Computed values

Pt3Ni2Cd in P4/mmm by MS0 → computed band gap 0.00 eV
Cr₂Ga₂S₅Se in Cm, monoclinic, FM spin arrangement by rev-vdW-DF2 → computed band gap 0.90 eV
AlGa₄NP₄ in P1, triclinic, (001) biaxial strain, ε = -1.6% by GLLB-SC → computed band gap 2.56 eV
Mg-Pd-Au compound MgPd₅Au₂ in I4/mmm, tetragonal by r²SCAN → computed band gap 0.00 eV
NaCl-type BaS, geometry optimized at the r²SCAN+rVV10 level by CAM-B3LYP → computed band gap 5.95 eV [experimental value: band gap = 3.78 eV]
Na₂BaS₂ (sodium barium sulfide) in I4/mmm, tetragonal by HSE06 → computed band gap 3.33 eV
KScS₂ (potassium scandium sulfide) in P6₃/mmc, hexagonal by DD-PBE0 → computed band gap 3.16 eV
BaCaZnSe₃ (barium calcium zinc selenide) in P2₁/m, monoclinic by r²SCAN → computed band gap 2.29 eV
AsMoO₆Rb in Fddd, orthorhombic by HSE06 → computed band gap 4.20 eV
AlP₀.₃₆₄Sb₀.₆₃₆ in F-43m, cubic, random-alloy phase by HSE06 → computed band gap 1.66 eV
C₂₀H₃₄N₄O₁₈U₂ in P-1, triclinic by HSE06 → computed band gap 3.05 eV
SrZnBiH in P3m1 by HSE06 → computed band gap 1.11 eV
alpha-AgF2 in Pbca by HSE06 → computed band gap 2.58 eV [experimental value: band gap = 2.2 eV (alpha-AgF2, ceramic, spectroscopic ellipsometry)]
C₂H₁₂Fe₂N₂O₁₀P₂ in P2₁/c, monoclinic by r2SCAN+U+rVV10 → computed band gap 2.74 eV
Na₂CrF₄ (sodium chromium fluoride) in P2₁/c, monoclinic, (010) slab, 18.7 Å thick film by HSE06 → computed band gap 3.25 eV
Mg₆CrVO₈ (magnesium chromium vanadium oxide) in P4/mmm, tetragonal by HSE06 → computed band gap 1.42 eV
Ba-Mg-Ag compound Ba₄Mg₃Ag₂ in C2/m, monoclinic by r²SCAN → computed band gap 0.00 eV
KZn4(BO3)3 in P2/c by r²SCAN → computed band gap 3.43 eV
AlB₂P₃ in P3m1, trigonal by rev-vdW-DF2 → computed band gap 0.22 eV
Al₆AsP₄Sb in C222, orthorhombic by GW (G0W0 from r2SCAN) → computed band gap 1.95 eV
Ag3MnF7 in Cm, (010) surface, 10.6 Å film by HSE06 → computed band gap 2.30 eV
Ca3Bi2Te6 in R-3m by r2SCAN+rVV10 → computed band gap 1.15 eV
O₄SiTi in Cmmm, orthorhombic by B1WC → computed band gap 2.58 eV
HfTiTe₄ (hafnium titanium telluride) in P2/m, monoclinic by HSE06 → computed band gap 0.00 eV
trigonal Te, geometry optimized at the r²SCAN+rVV10 level by QSGW → computed band gap 0.61 eV [experimental value: band gap = 0.34 eV (hexagonal)]
NaCdVO₄ (sodium cadmium vanadium oxide) in Cmcm, orthorhombic by r²SCAN → computed band gap 3.22 eV
LaAuZnP₂ (lanthanum gold zinc phosphide) in P3m1, trigonal by HSE06 → computed band gap 0.23 eV
SrPo in Fm-3m, (001) surface, 16.9 Å film by r²SCAN → computed band gap 2.12 eV
Mg2ZnS3 in Cc by HSE06 → computed band gap 4.14 eV
BLiO₈S₂ in Pc, monoclinic by HSE06 → computed band gap 8.53 eV
MnCo₂B₄ (manganese cobalt boride) in Immm, orthorhombic by HSE06 → computed band gap 0.00 eV
CsSnFBr2 in P21/m by HSE06 → computed band gap 3.61 eV